SrAl2Ge2O8 (P-3, No. 147), at 300 K by DFT-r2SCAN → median free path (heat carriers) 22 nm, median speed (heat carriers) 2.7 km/s, median lifetime (heat carriers) 7.7 ps
barite-type strontium sulfate by SCAN → lattice constant a 8.312 Å, lattice constant b 5.319 Å, lattice constant c 6.850 Å; vs experiment: a = 8.377, b = 5.35, c = 6.873 Å (diffraction, on the paper's own axes)